Formula, Space group, System, Method, Computed bandgap [eV], experiment
ZnBe3Se4, P-43m, -, hybrid DFT (HSE06), 3.56, -
Sr2CrMoO6, P21/c, -, r2SCAN+U, 0.57, -
2H-silver aluminate, -, -, hybrid DFT (HSE06), 2.84, "AgAlO2 (β, cristobalite type): band gap 2.95 eV"
K2F3, I4/mmm, -, r2SCAN+rVV10, 1.84, -
ordered Ge0.25Si0.75, P3m1, "-1.5% uniaxial deformation along [0001], cell otherwise fixed", HSE06@PBE, 0.85, -
zinc-blende indium phosphide, -, -, DFT (r2SCAN), 1.03, band gap 1.3 eV (sphalerite)
CsCl-type thallium bromide, Pm-3m, -, DD-RSH-CAM with spin-orbit coupling, 2.23, band gap 2.68 eV
lithium chromate(V), Pmn21, -, hybrid DFT (HSE06), 2.39, -
RuRhAl2, P4/mmm, "SL with (m, n) = (2, 2)", DFT (PBEsol), 0.00, -
MgZn2O3, I4/mmm, -0.75% uniaxial strain along [001], hybrid DFT (HSE06), 3.42, "MgZn2O3 (alloy, P63mc): band gap 3.99 eV (film, optical transmission)"
1T-tin disulfide, -, pressurized to 0.5 GPa, DFT-LDA, 0.92, SnS2 (P-3m1): band gap 2.1 eV (n-type)
La3ScO6, R-3, -, hybrid DFT (HSE06), 5.63, -
Ba2HgFeS4, P4/mmm, -, DFT (r2SCAN), 0.00, -
NaBiF4, P-6, -, DFT (r2SCAN), 5.47, -
rutile MoO2, P42/mnm, "(100) surface, 6.9 Å film", DFT (PBEsol), 0.00, -
ScAgSn, F-43m, -, hybrid DFT (HSE06), 0.00, -
Hg2UO4, P2/m, -, r2SCAN+D4, 2.02, -
rock-salt lanthanum arsenide, Fm-3m, -, PBE+D3, 0.00, -
ordered TaW0.5Mo0.5Al6, Pmmm, -, DFT-LDA, 0.00, -
TlBe2F5, P321, -, r2SCAN+rVV10, 4.96, -
AgYTe2, P3m1, -, DFT (r2SCAN), 1.39, -
Cs6Tl4Ca5Br20, P1, -, hybrid DFT (HSE06), 5.11, -
RbAsH2, Amm2, -, r2SCAN+rVV10, 1.53, -
LuCu2Si2, I4/mmm, keeping the CaCu2Si2 lattice, DFT (r2SCAN), 0.00, "unstrained LuCu2Si2 (I4/mmm): band gap 0 eV (a metal, no gap)"